Na2PbHf2Te6 (C2/m) / r2SCAN+rVV10 / E_form -0.93 eV atom⁻¹
Bi2Po2S (R-3m) / r2SCAN+rVV10 / E_form -0.27 eV atom⁻¹
AgLaCuGa2 (I-4m2) / AM05 / E_form -0.42 eV atom⁻¹
SnNbSe4 (P-1) / r2SCAN+rVV10 / E_form -0.65 eV atom⁻¹
ScZrRh2 (P4/mmm) / HSE06 / E_form -1.09 eV atom⁻¹
zircon-type thulium phosphate / SCAN / E_form -3.35 eV atom⁻¹ [observed: formation enthalpy = -1965 kJ/mol (powder, 298.15 K, oxide-melt solution calorimetry)]
CuMg14FeO16 (P4/mmm) / r2SCAN+U / E_form -2.79 eV atom⁻¹
Be2CdHgS4 (I-4) / HSE06 / E_form -0.82 eV atom⁻¹
AgAsO2 (C2) / r²SCAN / E_form -0.92 eV atom⁻¹
WSiC2 (P63mc) / r²SCAN / E_form 0.17 eV atom⁻¹
In4PSb3 (I222) / PET-OMat-S (machine-learned potential) / E_form 0.05 eV atom⁻¹
HfTi2Zn3 (P4/mmm) / HSE06 / E_form -0.17 eV atom⁻¹
MgMoF5 (P21/c) / r2SCAN+U / E_form -3.17 eV atom⁻¹
C10H10F6IN2P (C2/m) / PET-MAD-S 1.6+D3(BJ) (machine-learned potential) / E_form -0.72 eV atom⁻¹
LiCmMo2O8 (I-4) / r²SCAN / E_form -2.55 eV atom⁻¹
BaReO4Cl (Pmn21) / r²SCAN / E_form -2.39 eV atom⁻¹
NaAlHfPbO6 (R3) / MACE-MPA-0+D3(BJ) (machine-learned potential) / E_form -2.52 eV atom⁻¹
YNiGeSi (Cmcm) / r²SCAN / E_form -0.84 eV atom⁻¹
Pt2NbGa (P63/mmc) / r²SCAN / E_form -0.68 eV atom⁻¹
NaAgF2 (P63/mmc) / RPA@r2SCAN / E_form -2.00 eV atom⁻¹
Ni5Zn (Pmmn) / r²SCAN / E_form -0.06 eV atom⁻¹
MoZr2TiN4 (Cmmm) / PBEsol / E_form -1.50 eV atom⁻¹
RbNaZnTe2 (C2/c) / mBEEF (remark: doubtful: it includes the strain energy of another functional's geometry) / E_form -0.92 eV atom⁻¹
Ti8Pt3Ag (P4/mmm) / r²SCAN / E_form -0.56 eV atom⁻¹
ScMn6Sn4Ge2 (Amm2) / r²SCAN / E_form -0.17 eV atom⁻¹
SrZrAs2 (R-3m) / r2SCAN+rVV10 / E_form -1.39 eV atom⁻¹
CdMg2S2Se (R3m) / r²SCAN / E_form -1.33 eV atom⁻¹
cristobalite-type BPO4 (I-4) / r2SCAN+rVV10 / E_form -2.52 eV atom⁻¹
barium ozonide (C2/m) / r2SCAN+rVV10 / E_form -0.84 eV atom⁻¹
Y6Zn5 (Immm) / r²SCAN / E_form -0.28 eV atom⁻¹
Pb4O(BO3)(PO4) (P21/c) / r²SCAN / E_form -1.90 eV atom⁻¹
Ti2V3Ru (R-3m) / r²SCAN / E_form -0.27 eV atom⁻¹